DFT results

compound & symmetry & system & method & remark & result & lab value \\
\hline
CsScH2P2O8 & P21/c & +1.5% uniaxial strain along [100] & PBEsol & doubtful & hole mass (harmonic mean over directions) 2.905 m_e & - \\
CaZn2F6 & P-31m & at 300 K & r2SCAN & - & lattice thermal conductivity within one 100 nm grain (a) 4.3 W/(m K); lattice thermal conductivity within one 100 nm grain (b) 4.3 W/(m K); lattice thermal conductivity within one 100 nm grain (c) 3.1 W/(m K) & - \\
rhombohedral ordered Sn0.5Ge0.5Te & R3m & - & r2SCAN+rVV10 & - & volume 30 Å³/atom & - \\
Si7C & Pm & - & MACE-MPA-0 (machine-learned potential) & - & volume 18 Å³/atom & - \\
cubic indium phosphide & F-43m & - & PBEsol & - & binding energy of a hydrogen-like donor 3.2 meV; orbital radius of a hydrogen-like donor 155.6 Å; static permittivity that screens a point charge 14.4 & - \\
hexagonal WC(10-10) on an orthorhombic BaTiO3(100) substrate & - & - & r2SCAN+rVV10 & this method failed a lab check: work of separation & work of separation 1.49 J/m² & - \\
rhombohedral CaBi2FeO6 & R3 & - & r2SCAN+U & - & vibrational free energy (50 K) 51 meV/atom; vibrational free energy (100 K) 48 meV/atom; vibrational free energy (200 K) 36 meV/atom; vibrational free energy (298 K) 15 meV/atom; vibrational free energy (600 K) -89 meV/atom; vibrational free energy (1000 K) -284 meV/atom & - \\
orthorhombic Sr3Cu2O5 & Immm & - & PBEsol+U & - & electronic permittivity 7.46; ionic permittivity 7.78; refractive index 2.73; birefringence 1.417; reflectance below the gap 0.215; electronic polarisability 22.5 Å³ per formula unit & - \\
orthorhombic Cd2ZnO3 & Imm2 & - & r2SCAN & - & mean Bader charge (Cd) 1.20 e; mean Bader charge (Zn) 1.28 e; mean Bader charge (O) -1.22 e & - \\
cubic Ba2GdCmO6 & Fm-3m & - & r2SCAN & - & field gradient Vzz (Ba) -1.19 ×10²¹ V/m²; field gradient's asymmetry (Ba) 0.00; quadrupole coupling size (Ba) 6.80 MHz; highest NQR line (Ba) 3.40 MHz; field gradient Vzz (Gd) 5.90 ×10²¹ V/m²; field gradient's asymmetry (Gd) 0.00 & - \\
Sc4Pt2Zn5 & P2/m & - & r2SCAN & - & nearest neighbours (Zn–Zn) 2.52 Å; nearest neighbours (Pt–Zn) 2.63 Å; nearest neighbours (Sc–Pt) 2.67 Å & - \\
Ca3PtGa3Si2 & P-62m & - & r2SCAN & metallic, and in good metals electrons carry most of the heat & bulk over shear modulus 1.45; longitudinal sound speed 5.16 km/s; transverse sound speed 3.09 km/s; mean sound speed 3.42 km/s; Debye temperature 377 K; minimum lattice thermal conductivity 0.86 W/(m K) & - \\
monoclinic gallium oxide & - & Ga-site Mg & HSE06 & - & net spin moment (charge +1) 2 μB; net spin moment (charge 0) 1 μB; net spin moment (charge -1) 0 μB & - \\
C15 HfW2 & - & - & PBEsol + SOC & - & plasma energy 4.7 eV; root mean square Fermi speed 0.60 ×10⁶ m/s; coupling weighted logarithmic mean phonon energy 17 meV; coupling weighted root mean square phonon energy 18 meV; lambda times mean square phonon energy 66 meV²; phonon energy below which half of lambda lies 18 meV & - \\
Cu2BeSiTe4 & I-42m & Te vacancy, in the growth that favours it most & r2SCAN+rVV10 with HSE06 band edges & - & formation energy with Fermi level at valence band top (charge 0) 2.30 eV; formation energy with Fermi level at valence band top (charge -2) 3.52 eV; formation energy with Fermi level at valence band top (charge -3) 5.17 eV & - \\
orthorhombic Ca5Ga2As6 & Pbam & - & r2SCAN & without LO-TO splitting & highest zone-center phonon frequency 272 cm-1 & - \\
thiourea (CH4N2S) phase VI & Pnma & 4 GPa & DD-r2SCANH & - & calculated smallest direct gap 5.370 eV & - \\
double perovskite Ca2InNbO6(001) surface & - & Ca2O2 termination above 2 O, from the bulk band edges & HSE06 & - & surface ionization energy 5.8 eV & - \\
trigonal Cs3Na2PuCl9 & P-3m1 & - & r2SCAN+rVV10 shifted to the HSE06 gap & - & refractive index at long wavelengths 1.72; electronic permittivity 2.96; refractive index at 589 nm 1.85; birefringence at long wavelengths 0.042; birefringence at 589 nm 0.193; onset of direct absorption at 1 per μm 2.12 eV & - \\
Sr2HIO6 & P1 & - & r2SCAN + SOC & - & r2SCAN gap with the coupling 3.24 eV & - \\
rhombohedral K2CdSnBr6 & R3 & - & HSE06 & - & calculated band gap 2.5 eV & - \\
orthorhombic ZnInSnS4 & Imma & - & r2SCAN & - & states at the Fermi level 0.28 per eV per atom & - \\
tetragonal Zr2Ir4GaSi3 & P-4m2 & - & r2SCAN & - & wavelength (dip in reflectance) 630 nm; reflectance (dip in reflectance) 45 % & - \\
orthorhombic Zr2Se(010) on a hexagonal MoTe2(0001) substrate & - & - & r2SCAN+rVV10 & this method failed a lab check: work of separation & work of separation 1.06 J/m² & - \\
orthorhombic Sc2Rh2Zn & Immm & - & r2SCAN & - & colour CIELAB (L*) 75; colour CIELAB (a*) 1; colour CIELAB (b*) 0.00; colour CIELAB (C*) 1 & - \\
orthorhombic Ga2SiO5 & Cmcm & - & PBEsol & - & median energy of the optical transitions 10.70 eV & - \\
trigonal Zr2CN4 & P-3m1 & - & BEEF-vdW & - & lowest optical phonon at the zone centre (negative if imaginary) 144.2 cm⁻¹ & - \\
monoclinic Sr2MnTaO6 & C2/m & - & r2SCAN+U & - & field gradient Vzz (Sr) -2.50 ×10²¹ V/m²; field gradient's asymmetry (Sr) 0.94; quadrupole coupling size (Sr) 18.5 MHz; highest NQR line (Sr) 2.85 MHz; field gradient Vzz (Mn) -3.82 ×10²¹ V/m²; field gradient's asymmetry (Mn) 0.16 & - \\
Cs3NpSn2Te6 & C2/m & - & r2SCAN+rVV10 & - & states at the Fermi level per eV per atom of its element (Np 6d) 0.19; states at the Fermi level per eV per atom of its element (Np 5f) 0.59; states at the Fermi level per eV per atom of its element (Sn 5s) 0.52; states at the Fermi level per eV per atom of its element (Sn 5p) 0.025; states at the Fermi level per eV per atom of its element (Te 5s) 0.005; states at the Fermi level per eV per atom of its element (Te 5p) 0.48 & - \\
cubic silicon disulfide & Pn-3m & - & HSE06 & - & volume 47 Å³/atom & SiS2 (I-42d): volume = 21.34 Å³/atom (diffraction) \\
monoclinic BiAl2BO6 & C2/c & - & r2SCAN shifted to the HSE06 gap & - & refractive index at long wavelengths 1.91; electronic permittivity 3.66; refractive index at 589 nm 1.95; birefringence at long wavelengths 0.073; birefringence at 589 nm 0.074; Abbe number 32 & - \\
orthorhombic Fe4ZnAl & Cmcm & - & r2SCAN & - & plasma frequency 5.77 eV; rms Fermi velocity 6.12 ×10⁵ m/s; resistivity times mean free path 10.8 ×10⁻¹⁶ Ω m²; lowest plasma frequency 5.47 eV; highest plasma frequency 6.10 eV; resistivity times mean free path along best axis 8.33 ×10⁻¹⁶ Ω m² & - \\